Computed values

* Ca2AlNbO6 (space group P2_1/c): DFT (PBE) unit-cell edge length a 5.398 Å, lattice parameter b 5.474 Å, unit-cell edge length c 9.369 Å, angle β between lattice vectors a and c 125.06 °; vs experiment: a = 5.378, b = 5.415 Å (X-ray powder diffraction, on the paper's own axes)
* CrFe2Rh3 (space group Cmmm): DFT (PBEsol) (remark: doubtful) unit-cell edge length a 3.740 Å, lattice parameter b 11.22 Å, unit-cell edge length c 7.175 Å, density ρ 10.42 g/cm^3, ⟨dNN⟩ 2.553 Å, shortest interatomic contact 2.530 Å
* MgCd2HgS4 (space group Pm): DFT (r2SCAN) unit-cell edge length a 6.725 Å, lattice parameter b 4.141 Å, unit-cell edge length c 7.136 Å, density ρ 4.829 g/cm^3, ⟨dNN⟩ 2.499 Å, lattice parameter β (conventional cell) 90.04 °
* TiMoSi2C4 (space group P3m1): DFT (r2SCAN) unit-cell edge length a 3.164 Å, unit-cell edge length c 10.79 Å, density ρ 4.404 g/cm^3, ⟨dNN⟩ 1.927 Å
* Ga2Se2Te (space group I4_1md): DFT (r2SCAN) unit-cell edge length a 7.342 Å, unit-cell edge length c 10.82 Å, density ρ 4.837 g/cm^3, ⟨dNN⟩ 2.454 Å, min. Se–1NN distance 2.425 Å, longest Se bond length in the first coordination shell 2.474 Å; vs experiment: a = 7.261, c = 10.72 Å (diffraction)
* LaPd3Si (space group P4mm): DFT (r2SCAN) unit-cell edge length a 4.215 Å, unit-cell edge length c 5.300 Å, density ρ 8.576 g/cm^3, ⟨dNN⟩ 2.513 Å
* TeCl4 (space group C2/c): optB88-vdW unit-cell edge length a 16.794 Å, lattice parameter b 10.467 Å, unit-cell edge length c 14.988 Å, angle β between lattice vectors a and c 116.76 °
* rocksalt LaSb (space group Fm-3m): LAK unit-cell edge length a 6.669 Å; vs experiment: a = 6.49 Å (diffraction)
* Cs2AgCl7 (space group I4/mmm): DFT (r2SCAN) unit-cell edge length a 7.697 Å, unit-cell edge length c 10.54 Å, density ρ 3.307 g/cm^3, ⟨dNN⟩ 2.613 Å, mean separation ⟨d⟩ between cesium and its 12 closest neighbors 3.827 Å
* C24H20Si (space group P-42_1c): HSE06+D3 unit-cell edge length a 11.47 Å, unit-cell edge length c 6.647 Å, density ρ 1.277 g/cm^3, ⟨dNN⟩ 1.129 Å, min. H–1NN distance 1.083 Å, longest H bond length in the first coordination shell 1.085 Å; vs experiment: a = 11.448, c = 7.064 Å (293 K, diffraction)
* Hg2ZnSTe2 (space group I-4m2): DFT (r2SCAN) unit-cell edge length a 4.388 Å, unit-cell edge length c 18.60 Å